{"compound": "hexagonal La2B3Cl", "space_group": "P-6m2, hexagonal", "method": "r2SCAN meta-GGA", "remark": "metallic, and in good metals electrons carry most of the heat", "bulk-to-shear modulus ratio": 1.53, "speed of sound (longitudinal) [km s⁻¹]": 5.19, "vt [km s⁻¹]": 3.07, "mean sound speed [km s⁻¹]": 3.40, "ΘD [K]": 385, "minimal lattice thermal conductivity (k_min) [W/(m·K)]": 0.91}
{"compound": "Au2Pb", "space_group": "Fd-3m", "method": "r2SCAN meta-GGA", "remark": "metallic, and in good metals electrons carry most of the heat", "bulk-to-shear modulus ratio": 4.30, "speed of sound (longitudinal) [km s⁻¹]": 2.86, "vt [km s⁻¹]": 1.21, "mean sound speed [km s⁻¹]": 1.36, "ΘD [K]": 146, "minimal lattice thermal conductivity (k_min) [W/(m·K)]": 0.38, "expt.": "Au2Pb (orthorhombic distorted Laves phase, Pbcn): Debye temperature = 139.6 K (single crystal, calorimetric, specific heat)"}
{"compound": "Hf2TiTe4", "space_group": "C2/m", "method": "r2SCAN+rVV10", "remark": "metallic, and in good metals electrons carry most of the heat", "bulk-to-shear modulus ratio": 1.49, "speed of sound (longitudinal) [km s⁻¹]": 3.65, "vt [km s⁻¹]": 2.17, "mean sound speed [km s⁻¹]": 2.40, "ΘD [K]": 242, "minimal lattice thermal conductivity (k_min) [W/(m·K)]": 0.51}
{"compound": "tetragonal GaMg4Y5", "space_group": "P4/mmm, tetragonal", "method": "r2SCAN meta-GGA", "remark": "metallic, and in good metals electrons carry most of the heat", "bulk-to-shear modulus ratio": 1.65, "speed of sound (longitudinal) [km s⁻¹]": 4.77, "vt [km s⁻¹]": 2.77, "mean sound speed [km s⁻¹]": 3.07, "ΘD [K]": 306, "minimal lattice thermal conductivity (k_min) [W/(m·K)]": 0.64}
{"compound": "orthorhombic Mn3CAs", "space_group": "Cmcm, orthorhombic", "method": "r2SCAN meta-GGA", "remark": "metallic, and in good metals electrons carry most of the heat", "bulk-to-shear modulus ratio": 1.49, "speed of sound (longitudinal) [km s⁻¹]": 5.16, "vt [km s⁻¹]": 3.07, "mean sound speed [km s⁻¹]": 3.40, "ΘD [K]": 438, "minimal lattice thermal conductivity (k_min) [W/(m·K)]": 1.2}
{"compound": "Y6In2Al", "space_group": "P-62m", "method": "r2SCAN meta-GGA", "remark": "metallic, and in good metals electrons carry most of the heat", "bulk-to-shear modulus ratio": 2.15, "speed of sound (longitudinal) [km s⁻¹]": 4.17, "vt [km s⁻¹]": 2.24, "mean sound speed [km s⁻¹]": 2.50, "ΘD [K]": 242, "minimal lattice thermal conductivity (k_min) [W/(m·K)]": 0.51}
{"compound": "tetragonal InTaRh2", "space_group": "I4/mmm, tetragonal", "method": "r2SCAN meta-GGA", "remark": "metallic, and in good metals electrons carry most of the heat", "bulk-to-shear modulus ratio": 2.83, "speed of sound (longitudinal) [km s⁻¹]": 5.00, "vt [km s⁻¹]": 2.45, "mean sound speed [km s⁻¹]": 2.75, "ΘD [K]": 326, "minimal lattice thermal conductivity (k_min) [W/(m·K)]": 0.87}
{"compound": "orthorhombic CuPtCoTi", "space_group": "Pmmm, orthorhombic", "method": "r2SCAN meta-GGA", "remark": "metallic, and in good metals electrons carry most of the heat", "bulk-to-shear modulus ratio": 1.90, "speed of sound (longitudinal) [km s⁻¹]": 5.06, "vt [km s⁻¹]": 2.81, "mean sound speed [km s⁻¹]": 3.13, "ΘD [K]": 396, "minimal lattice thermal conductivity (k_min) [W/(m·K)]": 1.1}
{"compound": "monoclinic TaF5", "space_group": "C2/m, monoclinic", "method": "r2SCAN+rVV10", "bulk-to-shear modulus ratio": 1.16, "speed of sound (longitudinal) [km s⁻¹]": 2.72, "vt [km s⁻¹]": 1.72, "mean sound speed [km s⁻¹]": 1.90, "ΘD [K]": 239, "minimal lattice thermal conductivity (k_min) [W/(m·K)]": 0.61}
{"compound": "monoclinic Cd2Ba2Sb3", "space_group": "C2/m, monoclinic", "method": "r2SCAN+rVV10", "bulk-to-shear modulus ratio": 1.66, "speed of sound (longitudinal) [km s⁻¹]": 3.41, "vt [km s⁻¹]": 1.97, "mean sound speed [km s⁻¹]": 2.19, "ΘD [K]": 202, "minimal lattice thermal conductivity (k_min) [W/(m·K)]": 0.39}
{"compound": "orthorhombic MgSr2As2", "space_group": "Ibam, orthorhombic", "method": "r2SCAN+rVV10", "bulk-to-shear modulus ratio": 1.98, "speed of sound (longitudinal) [km s⁻¹]": 4.32, "vt [km s⁻¹]": 2.37, "mean sound speed [km s⁻¹]": 2.65, "ΘD [K]": 259, "minimal lattice thermal conductivity (k_min) [W/(m·K)]": 0.55}
{"compound": "monoclinic RhY5", "space_group": "C2/m, monoclinic", "method": "r2SCAN meta-GGA", "remark": "metallic, and in good metals electrons carry most of the heat", "bulk-to-shear modulus ratio": 1.76, "speed of sound (longitudinal) [km s⁻¹]": 4.02, "vt [km s⁻¹]": 2.28, "mean sound speed [km s⁻¹]": 2.54, "ΘD [K]": 246, "minimal lattice thermal conductivity (k_min) [W/(m·K)]": 0.51}